Q: What does DFT (PBEsol) give for tetragonal lead(II) titanate [P4mm]?
A: The elastic tensor component C33 is 43.53 GPa, the elastic tensor component C44 is 54.51 GPa, the Poisson's ratio (Voigt–Reuss–Hill average) is 0.259, the vL (polycrystal) is 4.022 km s⁻¹, the S-wave velocity of the polycrystalline material is 2.294 km s⁻¹ and the θD^el is 325.3 K.
Measurements on PbTiO3 (P4mm) find a C33 of 105 GPa (single crystal, Brillouin scattering), a C44 of 69 GPa (tetragonal), a Poisson's ratio of 0.2 (tetragonal perovskite) and a Debye temperature of 337 K (polycrystal, calorimetric, specific heat).

Task: estimate the DFT (PBEsol) result for Ti2ZrVN4 [P4/mmm].
Answer: elastic tensor component C33 582.1 GPa, elastic tensor component C44 139.0 GPa, Poisson's ratio (Voigt–Reuss–Hill average) 0.240, vL (polycrystal) 9.152 km s⁻¹, S-wave velocity of the polycrystalline material 5.352 km s⁻¹ and θD^el 824.1 K

Task: estimate the DFT (PBEsol) result for ZnCdSe2 [R3m].
Answer: elastic tensor component C33 102.5 GPa, elastic tensor component C44 17.59 GPa, Poisson's ratio (Voigt–Reuss–Hill average) 0.341, vL (polycrystal) 3.899 km s⁻¹, S-wave velocity of the polycrystalline material 1.914 km s⁻¹ and θD^el 218.2 K

Q: What does PBE+D3(BJ) give for 1T-stannic sulfide (under 1.5 GPa pressure)?
A: The elastic tensor component C33 is 48.06 GPa, the elastic tensor component C44 is 16.74 GPa and the Poisson's ratio (Voigt–Reuss–Hill average) is 0.258.
When SnS2 (2H (also labelled 1T), trigonal berndtite, P-3m1) at ambient pressure is measured, the C33 is 39 GPa (single crystal, 295 K, rho*v_L^2 from time-domain Brillouin scattering velocity).

Task: estimate the DFT (PBEsol) result for alpha-GeTe [R3m] (at 1 GPa).
Answer: elastic tensor component C33 65.35 GPa, elastic tensor component C44 48.18 GPa, Poisson's ratio (Voigt–Reuss–Hill average) 0.203, vL (polycrystal) 3.903 km s⁻¹, S-wave velocity of the polycrystalline material 2.381 km s⁻¹ and θD^el 265.4 K
Measurements on GeTe (R3m) at ambient pressure find a Poisson's ratio of 0.27 (resonant ultrasound spectroscopy at room temperature), a longitudinal speed of sound of 2.98 km/s (polycrystal, 300 K, resonant ultrasound) and a transverse speed of sound of 1.8 km/s (polycrystal, resonant ultrasound spectroscopy). Measurements on GeTe (trigonal, distorted NaCl, R3m) at ambient pressure find a Debye temperature of 205 K (calorimetric, 3-D Debye fit to heat capacity, 50 K to room temperature).

Task: estimate the DFT (PBEsol) result for Ti2O3 [P-3m1].
Answer: elastic tensor component C33 24.12 GPa, elastic tensor component C44 15.10 GPa, Poisson's ratio (Voigt–Reuss–Hill average) 0.245, vL (polycrystal) 5.021 km s⁻¹, S-wave velocity of the polycrystalline material 2.917 km s⁻¹ and θD^el 434.6 K
Experiment gives Ti2O3 (phase not stated) a Debye temperature of 672 K (3 to 15 K, calorimetric, low-temperature heat capacity). Experiment gives Ti2O3 (α-Al2O3 type, R-3c) a Poisson's ratio of 0.303 (300 K, Hill average of single-crystal constants, ultrasonic pulse), a longitudinal speed of sound of 8.523 km/s (300 K, Hill average of single-crystal constants, ultrasonic pulse) and a transverse speed of sound of 4.529 km/s (300 K, Hill average of single-crystal constants, ultrasonic pulse).

Q: What does DFT (PBEsol) give for beta-cristobalite SiO2 [I-42d] (at 2 GPa)?
A: The elastic tensor component C33 is 89.46 GPa, the elastic tensor component C44 is 22.98 GPa, the Poisson's ratio (Voigt–Reuss–Hill average) is 0.131, the vL (polycrystal) is 5.284 km s⁻¹, the S-wave velocity of the polycrystalline material is 3.443 km s⁻¹ and the θD^el is 467.1 K.
Experiment gives SiO2 (amorphous) at ambient pressure a Poisson's ratio of 0.17 (glass) and a Debye temperature of 494 K (from elastic constants, Spectrosil fused silica, sound velocities). Experiment gives SiO2 (amorphous, fused silica) at ambient pressure a transverse speed of sound of 3.8 km/s. Experiment gives SiO2 (quartz, P3121) at ambient pressure a longitudinal speed of sound of 6.04 km/s (isotropic polycrystalline average).

Q: What does DFT (PBEsol) give for Hf2VCN2 [P3m1]?
A: The elastic tensor component C33 is 467.8 GPa, the elastic tensor component C44 is 203.2 GPa, the orientationally averaged unscreened plasma frequency is 4.516 eV, the ωp (basal plane) is 4.849 eV, the c-axis Drude plasma frequency is 3.765 eV and the mean ρ0 × λ over crystal directions is 11.60 10⁻¹⁶ Ω m².

Q: What does DFT (PBEsol) give for SnSiO4 [I-4]?
A: The elastic tensor component C33 is 33.70 GPa, the elastic tensor component C44 is 12.68 GPa, the Poisson's ratio (Voigt–Reuss–Hill average) is 0.222, the vL (polycrystal) is 3.351 km s⁻¹, the S-wave velocity of the polycrystalline material is 2.004 km s⁻¹ and the θD^el is 252.6 K.

Q: What does DFT (PBEsol) give for wurtzite zinc monosulfide (under uniaxial strain of +0.5% in the [0001] direction)?
A: The elastic tensor component C33 is 150.6 GPa, the elastic tensor component C44 is 28.30 GPa, the strain energy per atom is 0.086 meV per atom, the uniaxial stress (tension positive) is 0.614 GPa, the Poisson's ratio (Voigt–Reuss–Hill average) is 0.311 and the vL (polycrystal) is 5.424 km s⁻¹.
In experiments on unstrained ZnS (P63mc), the C33 is 138 GPa (single crystal, ultrasonic), the C44 is 28.6 GPa and the Poisson's ratio is 0.31 (single crystal). In experiments on unstrained ZnS (sphalerite, F-43m), the longitudinal speed of sound is 5.38 km/s (isotropic polycrystalline average).

Task: estimate the DFT (PBEsol) result for KLaS2 [R-3m].
Answer: elastic tensor component C33 56.27 GPa, elastic tensor component C44 22.19 GPa, Poisson's ratio (Voigt–Reuss–Hill average) 0.253, vL (polycrystal) 4.503 km s⁻¹, S-wave velocity of the polycrystalline material 2.588 km s⁻¹ and θD^el 281.2 K

Q: What does DFT (PBEsol) give for AlInN2 [P3m1]?
A: The elastic tensor component C33 is 332.4 GPa, the elastic tensor component C44 is 62.21 GPa, the Poisson's ratio (Voigt–Reuss–Hill average) is 0.298, the estimated Vickers hardness (empirical correlation) is 11.42 GPa, the vL (polycrystal) is 6.931 km s⁻¹ and the S-wave velocity of the polycrystalline material is 3.714 km s⁻¹.

Task: estimate the DFT (PBEsol) result for Mo3WN4 [P-6m2].
Answer: elastic tensor component C33 805.7 GPa, elastic tensor component C44 242.2 GPa, Poisson's ratio (Voigt–Reuss–Hill average) 0.243, vL (polycrystal) 7.952 km s⁻¹, S-wave velocity of the polycrystalline material 4.633 km s⁻¹ and θD^el 713.5 K

Q: What does DFT (PBEsol) give for NbTaC [P3m1]?
A: The elastic tensor component C33 is 484.4 GPa, the elastic tensor component C44 is 107.5 GPa, the Poisson's ratio (Voigt–Reuss–Hill average) is 0.284, the vL (polycrystal) is 6.070 km s⁻¹, the S-wave velocity of the polycrystalline material is 3.334 km s⁻¹ and the θD^el is 462.2 K.

Q: What does DFT (PBEsol) give for wurtzite AlN [P63mc] (at 15 GPa)?
A: The elastic tensor component C33 is 390.7 GPa, the elastic tensor component C44 is 115.1 GPa, the Poisson's ratio (Voigt–Reuss–Hill average) is 0.300, the vL (polycrystal) is 10.95 km s⁻¹, the S-wave velocity of the polycrystalline material is 5.851 km s⁻¹ and the θD^el is 909.4 K.
Experimentally, AlN (P63mc) at ambient pressure has a Poisson's ratio of 0.25 (ceramic, hot-pressed), a longitudinal speed of sound of 10.72 km/s (ceramic, hot pressed, 2 um grains, 1% voids), a transverse speed of sound of 6280 m/s, or 6.28 km/s (ceramic) and a Debye temperature of 950 K. Experimentally, AlN (hexagonal, P63mc) at ambient pressure has a C33 of 395 GPa (single crystal, 298 K) and a C44 of 118 GPa (single crystal, 298 K).

Q: What does DFT (PBEsol) give for zircon lutetium vanadate (under 6 GPa pressure)?
A: The elastic tensor component C33 is 352.2 GPa, the elastic tensor component C44 is 48.41 GPa, the Poisson's ratio (Voigt–Reuss–Hill average) is 0.353, the vL (polycrystal) is 6.207 km s⁻¹, the S-wave velocity of the polycrystalline material is 2.957 km s⁻¹ and the θD^el is 429.8 K.

Q: What does DFT (PBEsol) give for IrScSi3 [I4mm]?
A: The elastic tensor component C33 is 258.8 GPa, the elastic tensor component C44 is 41.29 GPa, the orientationally averaged unscreened plasma frequency is 3.890 eV, the ωp (basal plane) is 4.026 eV, the c-axis Drude plasma frequency is 3.603 eV and the mean ρ0 × λ over crystal directions is 19.39 10⁻¹⁶ Ω m².

Task: estimate the DFT (PBEsol) result for InB2P2As [P3m1].
Answer: elastic tensor component C33 242.1 GPa, elastic tensor component C44 27.53 GPa, Poisson's ratio (Voigt–Reuss–Hill average) 0.308, estimated Vickers hardness (empirical correlation) 6.299 GPa, vL (polycrystal) 5.665 km s⁻¹ and S-wave velocity of the polycrystalline material 2.981 km s⁻¹

Q: What does DFT (PBEsol) give for dipotassium tetrabromopalladate [P4/mmm]?
A: The elastic tensor component C33 is 20.36 GPa, the elastic tensor component C44 is 6.10 GPa, the Poisson's ratio (Voigt–Reuss–Hill average) is 0.260, the vL (polycrystal) is 2.447 km s⁻¹, the S-wave velocity of the polycrystalline material is 1.394 km s⁻¹ and the θD^el is 143.6 K.

Q: What does DFT (PBEsol) give for Pb2ZnSTe2 [P-3m1]?
A: The elastic tensor component C33 is 79.87 GPa, the elastic tensor component C44 is 21.49 GPa, the Poisson's ratio (Voigt–Reuss–Hill average) is 0.354, the vL (polycrystal) is 3.173 km s⁻¹, the S-wave velocity of the polycrystalline material is 1.508 km s⁻¹ and the θD^el is 168.4 K.

Q: What does DFT (PBEsol) give for NaYS2 [R-3m]?
A: The elastic tensor component C33 is 69.16 GPa, the elastic tensor component C44 is 26.75 GPa, the Poisson's ratio (Voigt–Reuss–Hill average) is 0.233, the vL (polycrystal) is 5.255 km s⁻¹, the S-wave velocity of the polycrystalline material is 3.102 km s⁻¹ and the θD^el is 364.8 K.

Q: What does DFT (PBEsol) give for Nb2TiN3 [P-6m2]?
A: The elastic tensor component C33 is 800.0 GPa, the elastic tensor component C44 is 168.7 GPa, the orientationally averaged unscreened plasma frequency is 2.758 eV, the ωp (basal plane) is 3.229 eV, the c-axis Drude plasma frequency is 1.403 eV and the mean ρ0 × λ over crystal directions is 20.28 10⁻¹⁶ Ω m².

Task: estimate the DFT (PBEsol) result for anatase-type tin(IV) oxide [I4_1/amd].
Answer: elastic tensor component C33 198.7 GPa, elastic tensor component C44 37.34 GPa, Poisson's ratio (Voigt–Reuss–Hill average) 0.352, vL (polycrystal) 6.015 km s⁻¹, S-wave velocity of the polycrystalline material 2.875 km s⁻¹ and θD^el 401.5 K
When SnO2 (P42/mnm) is measured, the Poisson's ratio is 0.29 (single crystal, Voigt-Reuss-Hill average of ultrasonic elastic constants), the longitudinal speed of sound is 7.046 km/s (single crystal, Voigt-Reuss-Hill average of ultrasonic elastic constants) and the Debye temperature is 570 K. When SnO2 (cassiterite, P42/mnm) is measured, the transverse speed of sound is 3.4 km/s (mean value for mineral).

Task: estimate the DFT (PBEsol) result for AlB2-type vanadium diboride [P6/mmm].
Answer: elastic tensor component C33 519.0 GPa, elastic tensor component C44 245.4 GPa, Γ-point frequency of the computational cell's topmost phonon branch 952.7 cm-1, Poisson's ratio (Voigt–Reuss–Hill average) 0.164, vL (polycrystal) 11.10 km s⁻¹ and S-wave velocity of the polycrystalline material 7.033 km s⁻¹